Calculated properties

With r2SCAN+rVV10, we obtain for pyrite-type PdAs2 (100) on a cubic NaBr (100) substrate (remark: this method failed a lab check: work of separation) a work of separation of 0.347 J/m².
With r2SCAN, we obtain for GeRuIrTe3 [Pca21, No. 29] a density of 9.64 g/cm³, an energy above competing phases of 119 meV/atom, a cohesive energy of 4.32 eV/atom and a states at Fermi level of 0.32 per eV per atom.
With r2SCAN shifted to the HSE06 gap, we obtain for Ba4(CN2)N2 [Pnma] a refractive index at long wavelengths of 2.37, an electronic permittivity of 5.64, a refractive index at 589 nm of 2.67, a birefringence at long wavelengths of 0.185, a birefringence at 589 nm of 0.192 and an onset of direct absorption at 1 per μm of 2.36 eV.
Calculations on Te on As's site next to interstitial H in zinc-blende GaAs [F-43m] with HSE06 yield a metastable transition level above valence band (+2/+1) of 1.01 eV and a metastable transition level below conduction band (+2/+1) of 0.34 eV.
Calculations on holes in LiSiBO4 [I-4] with HSE06 with spin–orbit coupling yield a highest power factor over relaxation time (300 K) of 29 ×10¹⁰ W/(m K² s), a highest power factor over relaxation time (600 K) of 43 ×10¹⁰ W/(m K² s) and a highest power factor over relaxation time (900 K) of 42 ×10¹⁰ W/(m K² s).
Calculations on amorphous Hf56Ta27Al17 oxide with r2SCAN+rVV10 (remark: a learned potential made the glass; this method failed its lab check; its conductivities tend to be low) yield a Allen-Feldman thermal conductivity (100 K) of 0.368 W/(m K), a Allen-Feldman thermal conductivity (150 K) of 0.510 W/(m K), a Allen-Feldman thermal conductivity (200 K) of 0.621 W/(m K), a Allen-Feldman thermal conductivity (250 K) of 0.705 W/(m K), a Allen-Feldman thermal conductivity (400 K) of 0.849 W/(m K) and a Allen-Feldman thermal conductivity (500 K) of 0.895 W/(m K).
Calculations on Hf4AlC2S [P-6m2, No. 187] with PBEsol with spin–orbit coupling yield an electron phonon coupling lambda of 0.21, a three lowest branches share of lambda of 14 %, a superconducting temperature of 0.00 K, a superconducting temperature anisotropic of 0.00 K, a Sommerfeld coefficient with phonon enhancement of 5.4 mJ/(K² mol of formula units) and a states of both spins at Fermi level of 0.24 per eV per atom.
With HLE16, we obtain for CuAgCdSiSe2Te2 [P1, No. 1] (remark: doubtful) a hole mass (harmonic mean over directions) of 0.474 m_e.
Calculations on interstitial H in CaC2 [I4/mmm] with HSE06 yield a transition level above valence band (+1/0) of 2.54 eV and a transition level below conduction band (+1/0) of 0.07 eV.
With r2SCAN, we obtain for SnP4O11 [P21/c, No. 14] a field gradient Vzz (Sn) of 7.54 ×10²¹ V/m² and a field gradient's asymmetry (Sn) of 0.71.
With r2SCAN, we obtain for the (0001) surface of LaScNi2Ga2 [P-3m1] (ending in La over NiGa and, on the other side, ending in NiGa over Sc) a mean surface energy of 1.22 J/m² and a mean tensile surface stress averaged over directions of 0.7 N/m.
Calculations on marcasite-type RuN2 with r2SCAN yield a mean Bader basin volume (Ru) of 11.2 Å³ and a mean Bader basin volume (N) of 7.8 Å³.
With r2SCAN, we obtain for HfZr2Ni4Bi2Sb2 [I-42m] (at 300 K) a lattice thermal conductivity of 6.7 W/(m K), an isotopically pure lattice thermal conductivity of 6.8 W/(m K), a lattice thermal conductivity in 100 nm grains of 3.9 W/(m K), a lattice thermal diffusivity of 3.5 mm²/s, an isochoric heat capacity of 1.90 MJ/(m³ K) and a heat capacity weighted anharmonic linewidth percent of frequency of 0.62.
With r2SCAN, we obtain for HfTi3Ge2C6 [P3m1, No. 156] a hole mass (harmonic mean over directions) of 1.517 m_e.
With G₀W₀@r2SCAN, we obtain for Y2SiCl2 [R-3m, No. 166] an electrons' onset of fast impact ionisation by G0W0 of 3.47 eV, a calculated band gap by G0W0, as the ionisation rates use it of 0.49 eV, a holes' onset of fast impact ionisation by G0W0 of 1.9 eV and a lifetime of electrons 15 eV above the conduction bottom by G0W0 of 0.46 fs.
Calculations on HfNi4Al3 [P4/mmm, No. 123] with r2SCAN yield a field gradient Vzz (Hf) of -5.94 ×10²¹ V/m², a field gradient's asymmetry (Hf) of 0.00, a quadrupole coupling size (Hf) of 484 MHz, a highest NQR line (Hf) of 104 MHz, a field gradient Vzz (Ni) of 0.89 ×10²¹ V/m² and a field gradient's asymmetry (Ni) of 0.12.
Calculations on ScTi3 [Cmcm, No. 63] with PBEsol yield a lowest optical phonon at the zone centre (negative if imaginary) of 106.2 cm⁻¹, an electron-phonon coupling constant λ of 0.363 and an electrons' mean free path at 300 K of 3.903 nm.
With r2SCAN+U, we obtain for Fe13O15 [P-1, No. 2] a shear modulus of 67 GPa and a Young's modulus of 175 GPa.
Calculations on BaGe6N8 [Imm2] (no spin) with r2SCAN yield a density of 5.48 g/cm³ and a cohesive energy of 4.60 eV/atom.
Calculations on BeGaI3 [Ama2, No. 40] with r2SCAN+rVV10 yield an energy above hull of 88 meV/atom, a cohesive energy of 2.71 eV/atom, a density of 4.40 g/cm³ and a formation energy with spin-orbit coupling of -0.435 eV/atom.
Calculations on n-type conduction in MgIn2Te2Se2 [C2, No. 5] with r2SCAN with spin–orbit coupling yield a highest power factor over relaxation time (300 K) of 3.4 ×10¹⁰ W/(m K² s), a highest power factor over relaxation time (600 K) of 13 ×10¹⁰ W/(m K² s) and a highest power factor over relaxation time (900 K) of 26 ×10¹⁰ W/(m K² s).
With r2SCAN, we obtain for Cs2UBr6 [Fm-3m, No. 225] (remark: doubtful: it includes the strain energy of another functional's geometry) a formation energy of -1.99 eV/atom.
With r2SCAN with HSE06 band edges, we obtain for a Mg vacancy in CaMgSi [Pnma, No. 62] (growth conditions giving the lowest defect formation energy) a formation energy with Fermi level at valence band top (charge 0) of 1.60 eV, a formation energy with Fermi level at valence band top (charge -1) of 1.61 eV and a formation energy with Fermi level at valence band top (charge -2) of 1.63 eV.
Calculations on BaLa4Se5 [C2/m, No. 12] with r2SCAN+rVV10 yield an interband ε2 (0.5 eV) of 44, an interband ε2 (0.75 eV) of 9.2, an interband ε2 (1 eV) of 3.9, an interband ε2 (1.25 eV) of 2.3, an interband ε2 (1.5 eV) of 1.9 and an interband ε2 (2 eV) of 2.8.
With r2SCAN, we obtain for Mg2Al3Sn [R-3m, No. 166] a mean Bader basin volume (Mg) of 8.1 Å³, a mean Bader basin volume (Al) of 22.2 Å³ and a mean Bader basin volume (Sn) of 40.1 Å³.
Calculations on Ca2CeBr6 [C2/m, No. 12] with r2SCAN+rVV10 yield a field gradient Vzz (Ca) of 0.39 ×10²¹ V/m², a field gradient's asymmetry (Ca) of 0.99, a quadrupole coupling size (Ca) of 0.386 MHz and a highest NQR line (Ca) of 0.074 MHz.
Calculations on Cu2SiS3 [Cmc21, No. 36] with r2SCAN yield a calculated band gap of 1.54 eV. As measured, Cu2SiS3 (Cc) has a band gap of 2.56 eV (powder).
Calculations on Mn(NH3)2Cl2 [C2/m, No. 12] with r2SCAN+U+rVV10 yield a formation energy of -0.80 eV/atom. When Mn(NH3)2Cl2 (Cmmm) is measured, the formation enthalpy is -175.9 kcal/mol, or -0.6934 eV/atom (298 K).
Calculations on Sr6Cr2RuO12 [P-1, No. 2] with r2SCAN+U yield a field gradient Vzz (Cr) of -3.42 ×10²¹ V/m², a field gradient's asymmetry (Cr) of 0.48, a quadrupole coupling size (Cr) of 12.4 MHz, a highest NQR line (Cr) of 6.43 MHz, a field gradient Vzz (Ru) of -1.22 ×10²¹ V/m² and a field gradient's asymmetry (Ru) of 0.68.
With r2SCAN, we obtain for Na2BiAtO6 [P21/c, No. 14] a mean Bader charge (Na) of 0.88 e, a mean Bader charge (Bi) of 2.60 e, a mean Bader charge (At) of 2.85 e and a mean Bader charge (O) of -1.20 e.
With MS-B86bl, we obtain for NbW2Si6 [C222, No. 21] a volume of 13.7 Å³/atom.
Calculations on W3Co2Al [P4/mmm, No. 123] with r2SCAN yield a largest atomic moment of 1.45 μB, a magnetisation of 0.00 T, a size of the spin polarisation at Fermi level of 0.00 % and a lead of parallel spins over the best other order of -5 meV per magnetic atom.